Computed values

We ran Tersoff (force field) on wurtzite GaN (space group P6$_3$mc) (external pressure of 4 GPa) and found that its volume is 11.2 Å³ per atom. Experimentally, GaN (P63mc) at ambient pressure has a volume of 11.52 Å³/atom (diffraction).
We ran r2SCAN meta-GGA on NaMn$_4$P$_3$ (sodium manganese phosphide) (space group P4/mmm) and found that its theoretical minimum direct band gap is 0.51 eV.
We ran r2SCAN meta-GGA on Chevrel-phase HgMo$_6$Se$_8$ and found that its volume is 21.5 Å³ per atom.
When ordered Ga$_{0.5}$Al$_{0.5}$N (space group P4/mmm) (uniaxial ε_[001] = -3%, ε$_⊥$ = 0) is calculated with DFT-LDA, the lowest Γ-point phonon frequency excluding acoustic modes (imaginary reported as negative) is 240.0 cm⁻¹.
When Cs$_2$BaI$_4$ (cesium barium iodide) (space group Imma) is calculated with DFT (PBE), the volume is 67.2 Å³ per atom.
We ran r2SCAN+rVV10 on the (001) surface of Th2GeSi3 (space group Imm2) and found that its specific surface energy is 0.92 J/m2.
We ran PET-OMAD-S (machine-learned potential) on SrGaSnH (space group P3m1) and found that its polycrystalline shear modulus in the Voigt-Reuss-Hill approximation is 27.49 GPa, its Young's modulus (Voigt–Reuss–Hill average) is 67.65 GPa, its elastic stiffness constant C$_{11}$ is 99.38 GPa, its elastic stiffness constant C$_{12}$ is 29.08 GPa, its elastic stiffness constant C$_{13}$ is 24.84 GPa and its elastic stiffness constant C$_{33}$ is 46.59 GPa.
When Ba$_2$PdH$_6$ (barium palladium hydride) (space group Cmce) is calculated with r2SCAN meta-GGA, the formation energy is -0.57 eV per atom.